First-principles data

RuIr8 (I4/mmm), +1.5% [100] uniaxial strain
functional: r2SCAN meta-GGA
volume: 14 Å³ per atom

GaVO4 (Cmcm), at 600 K
functional: r2SCAN meta-GGA
cubic force at classical thermal amplitudes (% of harmonic): 19
percentage share of four-phonon interactions in the scattering of heat-conducting phonons: 8
percentage contribution of tunneling to thermal conductivity: 9

SrCa2F6 (P-31m)
functional: r2SCAN meta-GGA
formation enthalpy: -4.1 eV per atom

NbV5 (Cmmm)
functional: PET-OMat-S (machine-learned potential)
remark: without LO-TO splitting
top zone-centre optical mode: 264 cm^-1

CuSn2Te3 (R3m), without spin polarization
functional: r2SCAN+rVV10
volume: 29 Å³ per atom

Ba2Te2SeS (P1), +2.4% biaxial strain in the (001) plane
functional: MS0
volume: 38 Å³ per atom

HfPt5Pb2 (I4/mmm)
functional: DFT-LDA
volume: 18 Å³ per atom

Hf2GaN (P63/mmc)
functional: Boltzmann equation in the hybrid HSE06
relative coherence contribution to the lattice thermal conductivity at 300 K (BTE, HSE06): 0.46 %
mean relative phonon linewidth at 300 K (BTE, HSE06): 0.73 %

BeZnTe2 (P-4m2), +0.8% [110] uniaxial strain
functional: GLLB-SC
calculated E_gap: 2.5 eV

YC (Cc)
functional: r2SCAN+rVV10
mass density: 4.90 g/cm^3
ΔE vs. competing phases: 27 meV/atom
crystal binding energy relative to isolated atoms: 6.48 eV per atom
D(E_F): 0.30 per eV per atom

InTe (R3m), for T = 300 K
functional: r2SCAN+rVV10
median phonon group velocity (heat-carrying modes, minimum-κ direction): 0.73 km s⁻¹
median relaxation time of heat-carrying phonons along the lowest-κ direction: 73 ps

Ba4Ga2O7 (P21/c)
functional: r2SCAN meta-GGA
maximum polar LO phonon wavenumber: 697 cm^-1

BaZnF4 (Cmc21), Li on Zn's site
functional: r2SCAN with HSE06 band edges
remark: further charges may be stable
no. of unpaired e⁻ (charge 0): 1
no. of unpaired e⁻ (charge -1): 0.00

ScZrAl (P4/nmm)
functional: r2SCAN meta-GGA
net spin moment: 0.0 μ_B/atom

SrLuCuS3 (Cmcm), sulfur vacancy defect (VS), 8f site at (0, 0.37, 0.56), most favorable growth conditions for the defect
functional: r2SCAN with HSE06 band edges
remark: further charges may be stable
formation energy ΔE_f with the Fermi level at the center of the bandgap: 2.66 eV

ordered LiTe0.5S1.5 (P21/c)
functional: HSE06 hybrid DFT
calculated E_gap: 1.8 eV
observed: band gap = 1.95 eV (powder, diffuse reflectance)

Li2ZnHfO4 (I-4m2)
functional: r2SCAN meta-GGA
basal-plane hole effective mass: 0.64 mₑ

Sc2TeS2 (Immm)
functional: r2SCAN+rVV10
stiffness matrix element C11: 109 GPa
stiffness matrix element C12: 30.7 GPa
stiffness matrix element C13: 31.2 GPa
stiffness matrix element C22: 161 GPa
stiffness matrix element C23: 30.6 GPa
stiffness matrix element C33: 76.2 GPa

ordered VTe0.5Se1.5 (Pm)
functional: r2SCAN+rVV10
local magnetic moment on Te: -0.14 μB

ThMn12-type YFe12 (I4/mmm)
functional: r2SCAN meta-GGA
per-atom electron population of the occupied Y(4d) states: 2.4
yttrium 4d band centre (filled states only, Fermi level at zero): -2.26 eV
per-atom electron population of the occupied Fe(3d) states: 6.8
iron 3d band centre (filled states only, Fermi level at zero): -2.34 eV

Ag2Al2Se3Te (C2)
functional: r2SCAN meta-GGA
lowest Γ-point phonon frequency excluding acoustic modes (imaginary reported as negative): 27.41 cm^-1
one-third of the trace of the high-frequency dielectric tensor: 6.492
long-wavelength index of refraction (isotropic average): 2.548

WFe2 (Fd-3m)
functional: r2SCAN with spin–orbit coupling
m_L(W) with spins along the a direction: -0.032 μB
m_L(Fe) with spins along the a direction: 0.082 μB

TlLuS2 (R-3m)
functional: r2SCAN shifted to the HSE06 gap
calculated optical absorption onset relative to E_g: 1.51 eV
lowest photon energy with direct absorption coefficient α_dir ≥ 10 μm⁻¹: 3.79 eV
α_dir(589 nm): 0.00 per μm
ideal PCE at 0.5 μm absorber thickness (direct transitions only): 1.2 %

Sr4CuAu (P4/mmm)
functional: PET-OMat-S (machine-learned potential)
lowest Γ-point phonon frequency excluding acoustic modes (imaginary reported as negative): -41.59 cm^-1